Calculations on perovskite CuSeO$_{3}$ in #62 with r²SCAN+SOC yield a spin magnetization μ₀M of 0.20 T. Measurements on it find a saturation moment per atom of 0.14 μB (powder, magnetometry).
Calculations on Cr1 Pt6 Ta1 in #123 with r²SCAN+SOC yield a spin magnetization μ₀M of 0.35 T.
Calculations on Co6 Nb1 Sc5 in #71 with r²SCAN+SOC yield a spin magnetization μ₀M of 0.17 T.
With r²SCAN+SOC, we obtain for Pt2 Rh1 in #139 a spin magnetization μ₀M of 0.45 T.
Calculations on Fe1 Ni1 Sn4 in #124 with r²SCAN+SOC yield a spin magnetization μ₀M of 0.22 T.
Calculations on Co3 Ge1 Ti2 in #194 with r²SCAN+SOC yield a spin magnetization μ₀M of 0.09 T.
With r²SCAN+SOC, we obtain for Fe4 Rh1 Zr5 in #123 a spin magnetization μ₀M of 0.23 T.
Calculations on Fe1 Ni14 Si1 in #123 with r²SCAN+SOC yield a spin magnetization μ₀M of 0.81 T.
Calculations on Ni1 Pd3 Zn1 in #12 with r²SCAN+SOC yield a spin magnetization μ₀M of 0.20 T.
With r²SCAN+SOC, we obtain for Ag1 Cu2 F8 Si1 in #2 a spin magnetization μ₀M of 0.08 T.
Calculations on Cr2 S4 Sc1 in #74 with r²SCAN+SOC yield a spin magnetization μ₀M of 0.63 T.
With r²SCAN+SOC, we obtain for Fe2 Pt1 V1 in #123 a spin magnetization μ₀M of 0.63 T.
Calculations on F9 Tl3 V1 Zn2 in #164 with r²SCAN+SOC yield a spin magnetization μ₀M of 0.16 T.
Calculations on Al1 As1 Ni14 in #123 with r²SCAN+SOC yield a spin magnetization μ₀M of 0.53 T.
Calculations on Co1 Ga5 Rh6 in #71 with r²SCAN+SOC yield a spin magnetization μ₀M of 0.19 T.
With r²SCAN+SOC, we obtain for Co1 Ir1 Rh2 in #119 a spin magnetization μ₀M of 0.60 T.